First-principles data

With r2SCAN+rVV10, we obtain for K$_4$O$_3$ [#12] a volume per atom of 19.7 A^3/atom.

With DFT-r2SCAN, we obtain for Cs2TlAsBr6 [Fm-3m] a mass density of 4.47 g/cc, an energy above the lowest-energy combination of other phases of 20 meV/atom and a cohesive energy per atom of 2.67 eV/atom.

Calculations on CHfNZr [#123] with DFT-PBE yield a wavenumber of the lowest-lying optical phonon at the Brillouin zone centre (negative if imaginary) of 181.8 1/cm.

Calculations on a (0001) slab of KPt$_2$Si [#164] with DFT-r2SCAN yield a work function Φ of 0.96 eV.

With r2SCAN+rVV10, we obtain for HgS$_2$Ta [#187] a mass density of 8.62 g/cc, a cohesive energy per atom of 4.70 eV/atom and a DOS(E$_F$) of 0.476 per eV per atom.

Calculations on Be in AlN with HSE06 configuration-coordinate curves (equal parabolas), with PBE+U band edges corrected to HSE06 yield a hole-capture barrier energy of 0.0513 eV.

With r2SCAN+rVV10, we obtain for CsCuTe [#194] a CBM effective mass of 0.45 m_e.

With Boltzmann transport with scattering in proportion to the density of states (r2SCAN's bands fitted to HSE06's, with spin-orbit coupling), we obtain for PbTe [#194] (temperature: 600, bands: hse06, doping: 20) a Seebeck coefficient at 600 K and an electron concentration of 10²⁰ cm⁻³ with a scattering rate proportional to the density of states of -38 uV/K and a Seebeck coefficient α at 600 K for 10²⁰ cm⁻³ hole doping with relaxation time τ ∝ 1/DOS of 56 uV/K.

With DFT-PBE, we obtain for Bi$_2$K [#141] (remark: doubtful) an electronic DOS in a window of about ±0.4 eV centered on the Fermi energy of 0.521 states/eV per atom.

With DFT-r2SCAN, we obtain for NaNi2O3 [C2/m] a maximum local spin moment of 1.500 μ_B.

Calculations on MgZnO2 [P-4m2] with PBE+rVV10L yield a calculated minimum vertical band gap of 1.847 eV. Measurements on MgZnO2 (alloy, P63mc) find a band gap of 4.5 eV (film).

With HSE06+D3, we obtain for I$_4$MgSr [#10] a calculated bandgap of 3.90 eV.

With r2SCAN+rVV10, we obtain for HgO$_5$TeTl$_3$ [#2] a ΔH$_f$ of -0.88 eV/atom.

With an independent-particle absorption spectrum (r2SCAN+rVV10, shifted to HSE06's gap), we obtain for Cl$_2$NbSe$_2$ [#12] (gap: HSE06, wavelength: 589, thickness: 500) a calculated optical absorption edge minus bandgap of 0.30 eV, a spread in the absorption edge across light polarizations of 1.14 eV, an α(589 nm) of 1.06 per μm, a maximum theoretical power conversion efficiency (PCE) of a solar absorber layer 500 nm thick of 19.9 %, a n at 589 nm of 2.80 and a birefringence Δn at 589 nm of 0.321.

With DFT-PBEsol, we obtain for ordered W$_{0.5}$Mo$_{0.5}$N [#25] a wavenumber of the lowest-lying optical phonon at the Brillouin zone centre (negative if imaginary) of 111.7 1/cm.

With DFT-r2SCAN, we obtain for wurtzite-stannite Cu$_2$GeS$_4$Zn a high-frequency dielectric constant ε$_∞$ of 7.70. Measurements on Cu2GeS4Zn (phase not stated) find an electronic permittivity of 6.3 (Sellmeier extrapolation to infinite wavelength, spectroscopic ellipsometry).

With DFT-r2SCAN, we obtain for FePd$_3$ [#194] an E$_{AFM}$ − E$_{FM}$ at the same geometry of 84.9 meV per magnetic atom, a change in E$_{AFM}$ − E$_{FM}$ per 1% volume expansion of -2.04 meV per magnetic atom, a relative volume difference between parallel and antiparallel spin alignments (parallel minus antiparallel) of -0.31 % and a ratio of magnetic moment magnitudes, parallel to antiparallel spin order of 1.09.

With PET-OMAD-S (machine-learned potential), we obtain for Rb2PtC2 [P-3m1] a G$_{Hill}$ of 17.57 GPa, a polycrystalline Young's modulus (Hill) of 46.02 GPa, a C$_{11}$ of 39.05 GPa, a C$_{12}$ of 19.61 GPa, a C$_{13}$ of 9.42 GPa and a C$_{33}$ of 316.9 GPa.

With DFT-PBEsol, we obtain for Be$_2$C [#225] a unit cell dimension a of 4.310 Å, a mass density of 2.492 g/cc, a mean nearest-neighbour (NN) spacing of 1.866 Å, a minimum distance from Be to its nearest neighbors of 1.866 Å and a maximum first-shell bond length around beryllium of 1.866 Å. As measured, it has a = 4.34 Å (CaF2 type) and a density of 2.4 g/cm³.

Calculations on Au$_2$HgS$_2$ [#92] with DFT-HSE06 yield a calculated bandgap of 1.76 eV.

Calculations on CdF$_2$ [#60] with DFT-PBE yield a mass density of 5.293 g/cc, a mean nearest-neighbour (NN) spacing of 2.235 Å, a unit cell dimension a of 5.300 Å, a length of lattice vector b of 6.185 Å, a unit-cell parameter c of 5.757 Å and a mean distance between the cadmium site and the 6 closest atoms of 2.278 Å. Experimentally, CdF2 (Fm-3m) has a density of 6.33 g/cm³ (298 K).

With DD-r2SCANH with spin-orbit coupling, we obtain for matlockite-type BaIF [P4/nmm] a calculated bandgap of 5.91 eV.

With DFT-PBE, we obtain for Ru$_2$Si$_2$Tb [#139] a volume per atom of 16.8 A^3/atom. When Ru2Si2Tb (I4/mmm) is measured, the volume is 16.22 Å³/atom (diffraction).

Calculations on H$_2$Ta [#186] with PBEsol, at 300 K with vibrations yield a V(300 K) from PBEsol including phonons of 7.70 A^3/atom.

Calculations on a two-dimensional (2D) nanosheet of GaInSSe (bilayer, 0° twist, Se atop S) with PET-OMat-S+D3(BJ) (machine-learned potential) yield an interlayer binding energy of the bilayer of 0.189 J m⁻².

Calculations on AlBP$_2$ [#156] with DFT-PBE yield a volume per atom of 16.2 A^3/atom.

Calculations on RbMnF6 [Fm-3m] with r2SCAN+U yield a ΔH$_f$ of -2.35 eV/atom.

Calculations on Ge$_4$In$_4$Li$_3$ [#215] with r2SCAN, from the optical spectrum yield an intraband plasma frequency of 3.81 eV.

With DFT-r2SCAN, we obtain for Sc<sub>2</sub>HgH<sub>2</sub> [I4/mmm, No. 139] an electrical resistivity due to phonon scattering at 300 K in the direction of highest conductivity, calculated with r²SCAN of 26.03 uOhm cm.

Calculations on KSbSi [#186] with DFT-r2SCAN yield a volume per atom of 31.2 A^3/atom.

Calculations on VSiP [P4/nmm] with DFT-r2SCAN yield a mass density of 4.61 g/cc, a cohesive energy per atom of 4.78 eV/atom and a DOS(E$_F$) of 0.164 per eV per atom.

Calculations on AuCu3-type In$_3$Y (under an applied pressure of 6 GPa) with PW91 (remark: doubtful) yield a mean carrier speed at the Fermi energy of 6.787 10⁵ m/s.